Computed values

Measurements on PbSe (Fm-3m) find a volume of 28.45 Å³/atom (120 K, diffraction). DFT-r2SCAN gives rock salt lead monoselenide (Fm-3m) a volume of 29.5 Å³/atom.

r²SCAN+rVV10 predicts that WMoTe3Se (P-6m2) (at 300 K) has a median speed (heat carriers along the worst direction) of 1.3 km/s and a median lifetime (heat carriers along the worst direction) of 160 ps.

r²SCAN+rVV10 shifted to the HSE06 gap gives CsBaPS4 (Pnma) a refractive index at 589 nm (along a) of 2.12, a refractive index at 589 nm (along b) of 2.15 and a refractive index at 589 nm (along c) of 2.14.

DFT-r2SCAN predicts that PbZrO4 (I41/a) has an energy of formation of -2.31 eV/atom.

DFT-r2SCAN predicts that Ba2NiSi3 (Fmmm) has an energy of formation of -0.48 eV/atom.

r²SCAN+rVV10 predicts that ZnIn2TeS3 (P1) has a bulk modulus of 40 GPa.

DFT-r2SCAN predicts that Zr9Mo4Fe (P63/mmc) has a rms displacement at 298 K (Zr, c) of 0.087 Å, a rms displacement at 298 K (Zr, perpendicular to c) of 0.083 Å, a rms displacement at 298 K (Mo, c) of 0.074 Å, a rms displacement at 298 K (Mo, perpendicular to c) of 0.074 Å, a rms displacement at 298 K (Fe, c) of 0.082 Å and a rms displacement at 298 K (Fe, perpendicular to c) of 0.091 Å.

DFT-r2SCAN predicts that PdZn2Al (P63/mmc) has a reflectance (450 nm) of 57 %, a reflectance (550 nm) of 46 %, a reflectance (633 nm) of 53 % and a reflectance (650 nm) of 54 %.

vdW-DF3-opt1 gives Sr2Ag2Pd2ZnGe3 (P-4m2) (1 + 1 superlattice) (remark: doubtful: it includes the strain energy of another functional's geometry) an energy of formation of -0.53 eV/atom.

DFT-r2SCAN predicts that La8CoNi2Rh (P2/m) (remark: elastically unstable) has a density of 6.25 g/cm³.

r²SCAN+SOC predicts that Li3MgLa2Pd4 (C222) has a density of states within about 0.4 eV of the Fermi level of 0.399 states/eV per atom.

DFT-HSE06 gives GeSi3 (P-4m2) a calculated band gap of 0.91 eV.

DFT-r2SCAN predicts that Ti8InSb2 (C2/m) has a states at Fermi level with spin-orbit coupling of 0.56 per eV per atom.

DFT-HSE06 gives Y2TiO5 (Pnma) a lattice thermal conductivity along a at 300 K by the Boltzmann equation in HSE06 of 2.91 W/(m K), a lattice thermal conductivity along b at 300 K by the Boltzmann equation in HSE06 of 3.82 W/(m K), a lattice thermal conductivity along c at 300 K by the Boltzmann equation in HSE06 of 2.15 W/(m K), a free path beyond which half of the heat is carried at 300 K by the Boltzmann equation in HSE06 of 5.2 nm, a mean lattice thermal conductivity with one isotope of each element at 300 K by the Boltzmann equation in HSE06 of 3.00 W/(m K) and a share of the heat-carrying phonons' scattering that is by four-phonon collisions in HSE06 at 300 K of 13.1 %.

r²SCAN+rVV10 predicts that amorphous C83Si10N7 at 3.096 g/cm³ (remark: a learned potential made the glass; the glass is under strong stress) has a pressure of 11.8 GPa.

DFT-r2SCAN predicts that Mg2ZrZn (P4mm) has a mean Bader charge (Mg) of 0.86 e, a mean Bader charge (Zr) of -0.09 e and a mean Bader charge (Zn) of -1.63 e.

DFT-r2SCAN predicts that Zr2Rh3Au (P-3m1) has a states at Fermi level with spin-orbit coupling of 0.30 per eV per atom.

DFT-r2SCAN predicts that Nb3Mn8In (Cm) has an electrons per atom (filled shells, Nb 4d) of 4.4, a band centre from the Fermi level (filled shells, Nb 4d) of -2.00 eV, an electrons per atom (filled shells, Mn 3d) of 5.7, a band centre from the Fermi level (filled shells, Mn 3d) of -2.91 eV, an electrons per atom (filled shells, In 5s) of 1.2 and a band centre from the Fermi level (filled shells, In 5s) of -6.63 eV.

r²SCAN+U predicts that Ca2TiWO6 (P21/c) has an energy above hull of 51 meV/atom and a density of 5.83 g/cm³.

r²SCAN+U predicts that Ga2VMoO6 (C2/c) (at 600 K) has a lattice thermal conductivity within one 100 nm grain (a) of 4.7 W/(m K), a lattice thermal conductivity within one 100 nm grain (b) of 3.8 W/(m K) and a lattice thermal conductivity within one 100 nm grain (c) of 4.6 W/(m K).

DFT-r2SCAN gives Mg2ZnSi2 (P-1) a permittivity at 633 nm (ε1) of 18 and a permittivity at 633 nm (ε2) of 27.

DFT-PBEsol predicts that the Ir_V defect in shcherbinaite (vanadia) (1 in 8) has a net spin moment of the cell of 2 μB and a largest spin moment on one atom of 0.703 μB.

r²SCAN+rVV10 gives the (001) surface of C6H6CuN5 (Pmmn) (ending in N over 2 C, 2 N (out of N2H2), 2 H (out of N2H2), Cu, C2H4 and 2 N, from the bulk band edges) a surface ionization energy of 5.87 eV.

DFT-r2SCAN predicts that LaMg2Cu9 (P63/mmc) has a resistivity times mean free path along worst axis of 22.6 ×10⁻¹⁶ Ω m².